Calculated properties

Calculations on Ba3MgGeN4 (space group #52) with HSE06 yield an ε_inf of 5.65, an index of refraction of 2.38, a refractive index anisotropy (Δn) of 0.034, a below-bandgap Fresnel reflectance of 0.166 and an electronic polarisability of 24.2 Å³ per formula unit.

Calculations on SrAu2SnSe4 (strontium gold tin selenide) (space group #23) with HSE06 yield an ε_inf of 7.03, an index of refraction of 2.65, a refractive index anisotropy (Δn) of 0.449, a below-bandgap Fresnel reflectance of 0.205 and an electronic polarisability of 35.3 Å³ per formula unit.

Calculations on antifluorite K2Te with HSE06 yield an ε_inf of 3.21, an index of refraction of 1.79, a refractive index anisotropy (Δn) of 0.000, a below-bandgap Fresnel reflectance of 0.080 and an electronic polarisability of 13.6 Å³ per formula unit.

Calculations on Sr3SbP (space group #62) with r2SCAN and r2SCAN+rVV10 yield an ε_inf of 7.11, a lattice contribution to the permittivity ε_latt of 10.2, an index of refraction of 2.67, a refractive index anisotropy (Δn) of 0.069, a below-bandgap Fresnel reflectance of 0.207 and an electronic polarisability of 28.9 Å³ per formula unit.

Calculations on RbMgPO4 (space group #62) with HSE06 yield an ε_inf of 2.20, an index of refraction of 1.48, a refractive index anisotropy (Δn) of 0.004, a below-bandgap Fresnel reflectance of 0.038 and an electronic polarisability of 7.86 Å³ per formula unit.

With r2SCANh, we obtain for LaAgTi2O6 (lanthanum silver titanium oxide) (space group #155) an ε_inf of 6.03, a min ω_opt(Γ) of -104 1/cm and a highest phonon frequency at Γ with the non-analytical term correction of 834 1/cm.

With r2SCANh, we obtain for Sr2Ti6O11N2 (space group #12) an ε_inf of 5.22, a min ω_opt(Γ) of 66 1/cm and a highest phonon frequency at Γ with the non-analytical term correction of 924 1/cm.

Calculations on CaY2O4 (calcium yttrium oxide) (space group #63) with HSE06 yield an ε_inf of 3.65, an index of refraction of 1.91, a refractive index anisotropy (Δn) of 0.076, a below-bandgap Fresnel reflectance of 0.098 and an electronic polarisability of 11.0 Å³ per formula unit.

With HSE06, we obtain for Ca3Co2O6 (calcium cobalt oxide) (space group #15) an ε_inf of 4.70, an index of refraction of 2.17, a refractive index anisotropy (Δn) of 0.370, a below-bandgap Fresnel reflectance of 0.136 and an electronic polarisability of 16.2 Å³ per formula unit.

Calculations on Mg8TiSn7N16 (magnesium titanium tin nitride) (space group #1) with r2SCAN yield an ε_inf of 5.46, a min ω_opt(Γ) of 88 1/cm and a highest phonon frequency at Γ with the non-analytical term correction of 743 1/cm.

Calculations on Mg2FeTeO6 (space group #1) with HSE06 yield an ε_inf of 3.60, an index of refraction of 1.90, a refractive index anisotropy (Δn) of 0.028, a below-bandgap Fresnel reflectance of 0.096 and an electronic polarisability of 12.0 Å³ per formula unit.

With r2SCAN, we obtain for half-Heusler YAuSn (space group #216) an ε_inf of 19.6, a lattice contribution to the permittivity ε_latt of 0.83, an index of refraction of 4.43, a refractive index anisotropy (Δn) of 0.000, a below-bandgap Fresnel reflectance of 0.399 and an electronic polarisability of 15.4 Å³ per formula unit.

Calculations on NASICON-type AgZr2(PO4)3 with HSE06 yield an ε_inf of 2.88, an index of refraction of 1.70, a refractive index anisotropy (Δn) of 0.033, a below-bandgap Fresnel reflectance of 0.067 and an electronic polarisability of 23.8 Å³ per formula unit.

With HSE06, we obtain for HgAsP (space group R3m) an ε_inf of 13.3, an index of refraction of 3.64, a refractive index anisotropy (Δn) of 0.627, a below-bandgap Fresnel reflectance of 0.324 and an electronic polarisability of 14.3 Å³ per formula unit.

With HSE06, we obtain for 6H-Ba3CoSb2O9 an ε_inf of 3.81, an index of refraction of 1.95, a refractive index anisotropy (Δn) of 0.033, a below-bandgap Fresnel reflectance of 0.104 and an electronic polarisability of 25.0 Å³ per formula unit.

With r2SCAN, we obtain for MgIn2N2 (magnesium indium nitride) (space group #166) an ε_inf of 9.01, a lattice contribution to the permittivity ε_latt of 11.3, an index of refraction of 3.00, a refractive index anisotropy (Δn) of 0.344, a below-bandgap Fresnel reflectance of 0.250 and an electronic polarisability of 12.6 Å³ per formula unit.

Calculations on Li4NH (space group #88) with r2SCAN yield an ε_inf of 4.60, a lattice contribution to the permittivity ε_latt of 6.29, an index of refraction of 2.14, a refractive index anisotropy (Δn) of 0.134, a below-bandgap Fresnel reflectance of 0.132 and an electronic polarisability of 7.47 Å³ per formula unit.

With r2SCAN and HSE06, we obtain for Gd3ONSe2 (space group #12) an ε_inf of 5.92, a lattice contribution to the permittivity ε_latt of 9.95, an index of refraction of 2.43, a refractive index anisotropy (Δn) of 0.081, a below-bandgap Fresnel reflectance of 0.174 and an electronic polarisability of 22.2 Å³ per formula unit.

Calculations on Ta2VO6 (tantalum vanadium oxide) (space group #136) with r2SCAN+U and HSE06 yield an ε_inf of 5.55, a lattice contribution to the permittivity ε_latt of 22.1, an index of refraction of 2.36, a refractive index anisotropy (Δn) of 0.227, a below-bandgap Fresnel reflectance of 0.163 and an electronic polarisability of 15.0 Å³ per formula unit.

Calculations on Cu2ZnGeSe4 (space group I-4) with r2SCAN yield an ε_inf of 11.8, a lattice contribution to the permittivity ε_latt of 2.24, an index of refraction of 3.44, a refractive index anisotropy (Δn) of 0.048, a below-bandgap Fresnel reflectance of 0.302 and an electronic polarisability of 32.6 Å³ per formula unit.

Calculations on Sr2ScTaO6 (strontium scandium tantalum oxide) (space group #12) with r2SCAN yield an ε_inf of 4.29, a lattice contribution to the permittivity ε_latt of 30.0, an index of refraction of 2.07, a refractive index anisotropy (Δn) of 0.014, a below-bandgap Fresnel reflectance of 0.122 and an electronic polarisability of 16.4 Å³ per formula unit.

In the lab, Na2MoO4 (Fd-3m) shows a refractive index of 1.714. Calculations on α-Na2MoO4 with r2SCAN yield an ε_inf of 2.81, a lattice contribution to the permittivity ε_latt of 3.13, an index of refraction of 1.68, a refractive index anisotropy (Δn) of 0.000, a below-bandgap Fresnel reflectance of 0.064 and an electronic polarisability of 8.36 Å³ per formula unit.

Calculations on Sr4SbPO (space group #107) with r2SCAN and r2SCAN+rVV10 yield an ε_inf of 6.71, a lattice contribution to the permittivity ε_latt of 13.7, an index of refraction of 2.59, a refractive index anisotropy (Δn) of 0.065, a below-bandgap Fresnel reflectance of 0.196 and an electronic polarisability of 31.2 Å³ per formula unit.

Calculations on AgBi5Se8 (silver bismuth selenide) (space group #216) with HSE06 yield an ε_inf of 11.0, an index of refraction of 3.32, a refractive index anisotropy (Δn) of 0.000, a below-bandgap Fresnel reflectance of 0.288 and an electronic polarisability of 79.9 Å³ per formula unit.

With r2SCAN, we obtain for CuAsO2 (space group #5) an ε_inf of 4.70, a lattice contribution to the permittivity ε_latt of 3.41, an index of refraction of 2.17, a refractive index anisotropy (Δn) of 0.201, a below-bandgap Fresnel reflectance of 0.136 and an electronic polarisability of 7.74 Å³ per formula unit.

With HSE06, we obtain for NdPdBi (space group F-43m) an ε_inf of 18.2, an index of refraction of 4.26, a refractive index anisotropy (Δn) of 0.000, a below-bandgap Fresnel reflectance of 0.384 and an electronic polarisability of 15.9 Å³ per formula unit.

Calculations on Tb2O2S (space group #164) with HSE06 yield an ε_inf of 4.60, an index of refraction of 2.15, a refractive index anisotropy (Δn) of 0.008, a below-bandgap Fresnel reflectance of 0.133 and an electronic polarisability of 10.8 Å³ per formula unit.

With r2SCAN+U and HSE06, we obtain for CoTi2O2(PO4)2 (space group P21/c) an ε_inf of 3.66, a lattice contribution to the permittivity ε_latt of 7.92, an index of refraction of 1.91, a refractive index anisotropy (Δn) of 0.161, a below-bandgap Fresnel reflectance of 0.098 and an electronic polarisability of 19.5 Å³ per formula unit.

With r2SCAN and r2SCAN+rVV10, we obtain for NbS3-I an ε_inf of 9.47, a lattice contribution to the permittivity ε_latt of 0.92, an index of refraction of 3.08, a refractive index anisotropy (Δn) of 0.971, a below-bandgap Fresnel reflectance of 0.260 and an electronic polarisability of 13.6 Å³ per formula unit.

With HSE06, on the structure from r2SCAN, we obtain for Zn3MnS4 (zinc manganese sulfide) (space group #156) an ε_inf of 5.12.

Calculations on matlockite-type CaHBr with r2SCAN and r2SCAN+rVV10 yield an ε_inf of 3.74, a lattice contribution to the permittivity ε_latt of 4.29, an index of refraction of 1.93, a refractive index anisotropy (Δn) of 0.024, a below-bandgap Fresnel reflectance of 0.101 and an electronic polarisability of 6.58 Å³ per formula unit.

As measured, CaF2 (Fm-3m) has an electronic permittivity of 2.06 and a refractive index of 1.434 (at 589 nm). As measured, CaF2 (Fm-3m) has a size of the birefringence of 0.0025 (evaporated film, from columnar microstructure, optic axis normal to film). With HSE06, we obtain for fluorite CaF2 an ε_inf of 2.11, an index of refraction of 1.45, a refractive index anisotropy (Δn) of 0.000, a below-bandgap Fresnel reflectance of 0.034 and an electronic polarisability of 2.60 Å³ per formula unit.